First-principles data

| Compound | Space group | Case | Method | Result | experimental value |
|---|---|---|---|---|---|
| rhombohedral Al2As2O7Sr | R32 | - | hybrid DFT (HSE06) | calculated least direct gap 5.71 eV; calculated band gap with spin-orbit coupling 5.62 eV | - |
| famatinite Cu3S4Sb | - | - | DFT (r2SCAN) | energy of formation -0.31 eV/atom | formation enthalpy = -248 kJ/mol (powder, 298 K, EMF) |
| orthorhombic I2OV | Immm | - | r2SCAN+U+rVV10 | sizes of spin moments (with spin-orbit coupling, V) 1.07 μB; sizes of spin moments (with spin-orbit coupling, O) 0.18 μB | - |
| monoclinic As4Ca2TiZr | P2/m | - | DFT (r2SCAN) | interband ε2 (3 eV) 12; interband ε2 (5 eV) 9.2 | - |
| I-copper tungsten sulfide | I-42m | - | HSE12 | calculated smallest direct gap 2.939 eV | - |
| Ag3Fe(CN)6 | P-31m | - | hybrid DFT (HSE06) | calculated least direct gap 2.43 eV | - |
| monolayer WSi2N4 on Mo(110) | - | - | r2SCAN+rVV10 | unrelaxed work of separation 0.850 J/m²; spacing 2.405 Å; work function of the contact 4.854 eV; change of vacuum level on adding the sheet -1.687 eV | - |
| monoclinic HfO4V | P2/c | T = 600 K | r2SCAN+U | lattice thermal conductivity within one 100 nm grain (a) 3.5 W/(m K); lattice thermal conductivity within one 100 nm grain (b) 2.9 W/(m K); lattice thermal conductivity within one 100 nm grain (c) 3.9 W/(m K) | - |